Simulation summary

Ga3AuBa (space group I4mm) by DFT (r2SCAN) -> E_f -0.6 eV atom⁻¹
HfSc2CaO6 (space group R3) by DFT (r2SCAN) -> E_f -3.7 eV atom⁻¹
Zn2LiNa3S4 (space group Imm2), uniaxial strain ε = +0.8% along [100] by DFT (PBE) -> strain energy per atom 0.317 meV atom⁻¹, axial stress under uniaxial loading (tensile positive) 0.595 GPa
ζ-Ta4C3 by DFT (r2SCAN) -> ρ 14.68 g/cm^3, energy above the convex hull of competing phases -2 meV atom⁻¹, energy of cohesion 8.53 eV atom⁻¹, D(EF) 0.20 per eV per atom
c-silicon, at 4.5 GPa by DFT (LDA) -> average high-frequency dielectric constant 13.21, n_avg (long-wavelength limit, mean over directions) 3.634, refractive index difference ne − no 0.000; vs experiment: Si (Fd-3m) at ambient pressure: refractive index = 3.5 (typical value); Si (diamond, Fd-3m) at ambient pressure: electronic permittivity = 11.7 (300 K)
NaCl-type yttrium monosulfide, uniaxial strain ε = +1% along [110] by DFT (r2SCAN) -> lowest zone-center optical phonon frequency (negative if imaginary) 287.5 cm⁻¹, λe-ph 0.757, electron mean free path (EMFP) at 300 K 3.945 nm
potassium barium phosphate (space group Pnma) by DFT (r2SCAN) -> mean atomic volume 16 Å^3/atom; vs experiment: volume = 15.55 Å³/atom (diffraction)
Zr4Sb3 (space group I-43d) by PBEsol, at 300 K with vibrations -> mean atomic volume at T = 300 K from the PBEsol functional with lattice vibrations 22.48 Å^3/atom
Sn14CuNa2As2 (space group F-43m) by DFT (r2SCAN) -> ρ 4.88 g/cm^3, energy above the convex hull of competing phases 95 meV atom⁻¹, D(EF) 0.18 per eV per atom
Al2ScInN4 (space group I-4) by DFT (PBEsol) -> n_avg (long-wavelength limit, mean over directions) 2.451, refractive index difference ne − no -0.054
Ta3Si (space group Pm-3n), with the lattice vectors of V3Si by PET-OMAD-S (machine-learned potential) -> lowest zone-center optical phonon frequency (negative if imaginary) 148.7 cm⁻¹
galena (lead(II) sulfide), biaxially strained by +1.5% in the (111) plane by DFT (PBEsol) -> lowest zone-center optical phonon frequency (negative if imaginary) 55.02 cm⁻¹
TeSCl8 (space group Fmm2) by r²SCAN+D4 -> mean atomic volume 28 Å^3/atom
Al2Ga3InN6 (space group Pm), neutral vacant N site (site 4 of 6), calculated in a cell of 24 atoms by DFT (r2SCAN) (remark: doubtful: the moment doesn't fit the electron count, so bands are partly filled on this k-mesh) -> net magnetic moment of the simulation cell (spin only) 0.531 Bohr magnetons, maximum site-projected spin moment 0.097 Bohr magnetons
PbPtZr (space group F-43m), pH: 7 by a Pourbaix diagram (r²SCAN, with tabulated energies of ions and oxides) -> energy above the Pourbaix hull at pH = 7 and E = 1.23 V 3.83 eV atom⁻¹, fraction of non-O, non-H atoms dissolved or released as gas at pH 7 and 1.23 V 0.0 %, V(O-containing solid products)/V(parent) at pH 7, E = 1.23 V 1.6
W2Mn3Br12 (space group P2/m) by r²SCAN+U+rVV10 -> ρ 5.08 g/cm^3, energy above the convex hull of competing phases 68 meV atom⁻¹